First-principles data

DFT (r2SCAN) run on CuAlO2 (space group P63/mmc), on the lattice of CuGaO2 finished: calculated direct gap Eg,dir = 2.800 eV
MACE-MPA-0 (machine-learned potential) run on RuRhAgAl (space group F-43m) finished: minimum optical phonon frequency ω_min at the Γ point (imaginary modes negative) = 133.1 cm^-1
DFT (r2SCAN) run on TiMo2Si6 (space group C222) finished: net magnetization = 0.0 μB/atom
DFT (PBE) run on Mg6CuSn (space group Amm2), indium substituting for magnesium (site 1 of 4), 4.17% In doping finished: electronic density of states near the Fermi level (within about 0.4 eV) = 0.389 states/eV per atom
DFT (PBEsol) run on AlB2-type YB2 (space group P6/mmm), +1.5% biaxial strain in the (10-10) plane (remark: doubtful; without LO-TO splitting) finished: highest-frequency Γ mode without LO–TO splitting = 638 cm^-1
DFT (r2SCAN) run on Y4Ti3SnO14 (space group R-3m) (remark: doubtful) finished: mh* (harmonic average over directions) = 1.142 m0
VASP (PBEsol) run on YZn (B2) phase at Zn richness 0.6 finished: area fraction of {100} facets = 22.3 %, avg. workfunction = 3.38 eV, averaged surface stress = 0.723 N/m
DFT (r2SCAN) run on SrAg5 (space group P6/mmm) finished: V/N = 22 Å³ per atom [measured: volume = 21.29 Å³/atom (diffraction)]
DFT (PBEsol) run on NaZnAs (space group P4/nmm) (remark: without LO-TO splitting) finished: highest-frequency Γ mode without LO–TO splitting = 226 cm^-1
isotropic Eliashberg theory in PBEsol run on Tl3Sb (space group R-3c) finished: superconducting transition temperature from isotropic Eliashberg theory = 2.7 K
r2SCAN+rVV10 run on CsNi2As2 (space group I4/mmm) finished: enthalpy of formation = -0.5 eV/atom
G₀W₀@r2SCAN run on TiP2S6 (space group Fdd2), gap: G0W0, wavelength: 589, thickness: 500 finished: calculated G0W0 band gap to which the spectrum is shifted = 2.62 eV
DFT (PBE) run on ScAl2N3 (space group I-4m2) (remark: doubtful) finished: mh* (harmonic average over directions) = 1.806 m0
DFT (r2SCAN) run on Na4AgTeO6 (space group C2/m) finished: V/N = 12 Å³ per atom
r2SCAN with the coupling to phonons run on La3PbO (space group Pm-3m) finished: Sommerfeld constant γ from r2SCAN = 18.40 mJ/(mol K²)
DFT (r2SCAN) run on ZrTi2C3 (space group P-3m1) finished: V/N = 11 Å³ per atom
DFT (r2SCAN) run on LuIr2BeB (space group I4mm) finished: V/N = 14 Å³ per atom
DFT (r2SCAN) run on NiSe (space group P4/nmm) finished: density = 6.16 g/cm3, energy relative to the most stable decomposition products = 76 meV/atom, crystal binding energy relative to isolated atoms = 3.86 eV/atom, N(EF) = 0.56 per eV per atom [measured: NiSe (phase not stated): density = 7.2 g/cm³ (300 K), cohesive energy = 728 kJ/mol, or 3.77 eV per atom (heats of formation)]
revPBE run on Mg3Sb2 (space group P-3m1), at 2 GPa (remark: doubtful: the gap is so narrow that the bands may be crossed or inverted) finished: calculated band-gap energy = 0.1 eV [measured: Mg3Sb2 (hexagonal, P-3m1) at ambient pressure: band gap = 0.82 eV]
DFT (r2SCAN) run on ZrCuZn (space group P4_122) finished: largest atom-resolved magnetic moment = 0.73 μB, μ_0M_s = 0.31 T, magnitude of the spin polarization at the Fermi level = 3 %, magnetic energy difference ΔE = E_other − EFM (lowest-energy other order) = 41 meV per magnetic atom
hybrid DFT (HSE06) run on half-Heusler LuPtSb finished: calculated band-gap energy = 0.4 eV
DFT (r2SCAN) run on LiTcNiSi (space group F-43m) (remark: the magnetic order is undecided) finished: net magnetization = 0.1 μB/atom
DFT (r2SCAN) run on K4Cu3O4 (space group Immm) finished: enthalpy of formation = -0.9 eV/atom
DFT (PBE) run on GeSi3 (space group P3m1), (0001)-plane biaxial strain: -1% finished: strain energy per atom = 2.814 meV/atom, mean in-plane stress (negative in compression) = -2.126 GPa
the learned potential PET-MAD, at its own relaxed structure and not DFT's run on K2CuAs2 (space group Cmcm) finished: equilibrium volume predicted by a machine-learned interatomic potential = 25.57 Å³ per atom, formation energy ΔEf with structures relaxed and evaluated by a machine-learned interatomic potential = -0.332 eV/atom, ML-potential decomposition energy (negative if stable, all structures relaxed with the same potential) = 149 meV/atom
r2SCAN with spin-orbit coupling run on BaIn2Te4 (space group Cccm) finished: bandgap computed using r2SCAN with SOC = 1.07 eV
hybrid DFT (HSE06) run on YOBr (yttrium oxide bromide) (space group R-3m) finished: calculated band-gap energy = 4.9 eV
DFT (r2SCAN) run on L10 NiCu (space group P4/mmm) finished: mean magnitude of the group velocity on the Fermi surface = 3.149 10⁵ m/s
DFT (r2SCAN) run on CaCO3 (calcium carbonate) (space group C2/c) finished: B0 = 79 GPa [measured: CaCO3 (R-3c): bulk modulus = 67 GPa (powder, synchrotron X-ray diffraction to 1.75 GPa)]
DFT (r2SCAN) run on LuAlO3 (lutetium orthoaluminate) (space group R-3c) finished: density = 8.41 g/cm3, energy relative to the most stable decomposition products = 63 meV/atom, crystal binding energy relative to isolated atoms = 6.84 eV/atom [measured: LuAlO3 (perovskite, Pnma): density = 8.34 g/cm³ (single crystal)]
DFT (r2SCAN) run on V2TcOs (space group Fm-3m) finished: V/N = 14 Å³ per atom
DFT (r2SCAN) run on IrSbS (space group Pmn2_1) finished: enthalpy of formation = -0.6 eV/atom